DFT results

When trigonal C2In2TiV3 (space group P3m1) is calculated with DFT (r2SCAN), the energy of formation is -0.5 eV/atom.
We ran r2SCAN+SOC on orthorhombic Mo6NbTaTi (space group Fmm2) (remark: doubtful: it includes the strain energy of another functional's geometry) and found that its energy of formation is -0.1 eV/atom.
We ran r2SCAN+rVV10 on Cs3Ba2NpSe6 (space group C2/m) and found that its energy of formation is -1.8 eV/atom.
When orthorhombic TiW3 (space group Immm) is calculated with DFT (r2SCAN), the energy of formation is -0.1 eV/atom.
We ran hybrid DFT (HSE06) on CaZrN2 (space group R-3m) and found that its energy of formation is -1.6 eV/atom.
When monoclinic O7Si2Ti2 (space group C2/m) is calculated with r2SCAN+U+rVV10, the energy of formation is -3.1 eV/atom.
We ran r2SCAN+SOC on PtZn (space group P4/nmm) and found that its energy of formation is -0.3 eV/atom.
We ran r2SCAN+rVV10 on rhombohedral InLaS2 (space group R3m) and found that its energy of formation is -1.6 eV/atom.
When Rb2OsO2F4 (space group C2/m) is calculated with rev-vdW-DF2, the energy of formation is -2.2 eV/atom.
We ran DFT (r2SCAN) on trigonal Hg5S2Te4Zn (space group P3m1) and found that its energy of formation is -0.2 eV/atom.
We ran DFT (r2SCAN) on tetragonal CaGd2HfKO8Sc (space group P-421m) and found that its energy of formation is -3.4 eV/atom.
We ran DFT (r2SCAN) on Mg4ReN5 (space group I4) and found that its energy of formation is -0.8 eV/atom.
When orthorhombic CMn2SiTh (space group Cmcm) is calculated with SCAN, the energy of formation is -0.5 eV/atom.
When rhombohedral Cu4PtZn2 (space group R3m) is calculated with hybrid DFT (HSE06) (remark: doubtful: it includes the strain energy of another functional's geometry), the energy of formation is -0.1 eV/atom.
We ran DFT (r2SCAN) on monoclinic NSe2Ti6 (space group C2/m) and found that its energy of formation is -1.1 eV/atom.
We ran DFT (r2SCAN) on trigonal CN5Ti3V3 (space group P3m1) and found that its energy of formation is -1.5 eV/atom.
When orthorhombic Ba3Se7Th (space group Imm2) is calculated with optB86b-vdW, the energy of formation is -1.7 eV/atom.
When Dy3NiAl3Ge2 (space group P-62m) is calculated with r2SCAN+rVV10, the energy of formation is -0.8 eV/atom.
We ran PET-OMAD-S (machine-learned potential) on W5TiAl2 (space group P-4m2) and found that its energy of formation is -0.1 eV/atom.
We ran DFT (r2SCAN) on rhombohedral Au2GaHf2In (space group R3m) (periodic 2/2 multilayer) and found that its energy of formation is -0.5 eV/atom.
We ran DFT (r2SCAN) on Hg4S2SeTe (space group P3m1) and found that its energy of formation is -0.2 eV/atom.
We ran r2SCAN+U on CoPtGa2O6 (space group Pnnm) and found that its energy of formation is -1.6 eV/atom.
We ran r2SCAN+rVV10 on La3CTe2 (space group C2/c) and found that its energy of formation is -1.3 eV/atom.
We ran DFT (r2SCAN) on rhombohedral AuPd3Sr2 (space group R-3m) and found that its energy of formation is -0.7 eV/atom.
When rhombohedral Br6CsInNa2 (space group R3) is calculated with r2SCAN+rVV10, the energy of formation is -1.5 eV/atom.
We ran PET-OMat-S (machine-learned potential) on InAl3Sb3As (space group P3m1) and found that its energy of formation is -0.2 eV/atom.
We ran DFT (PBEsol) on trigonal Ru3SnTi2 (space group P-3m1) and found that its energy of formation is -0.6 eV/atom.
When L12 Au3Pd (space group Pm-3m) is calculated with revPBE+D3, the energy of formation is -0.1 eV/atom. Measurements on Au3Pd (alloy, Fm-3m) find a formation enthalpy of -32 kJ/mol (298 K, direct reaction calorimetry).
We ran DFT (r2SCAN) on orthorhombic Rh5Sc2Te (space group Pbam) and found that its energy of formation is -0.8 eV/atom.
When PbBrCl (space group R-3m) is calculated with r2SCAN+rVV10, the energy of formation is -1.2 eV/atom.
When KTP-type silver titanyl phosphate is calculated with DFT (r2SCAN), the energy of formation is -2.4 eV/atom.
We ran r2SCAN+rVV10 on orthorhombic Au2BaGeSe4 (space group I222) and found that its energy of formation is -0.8 eV/atom.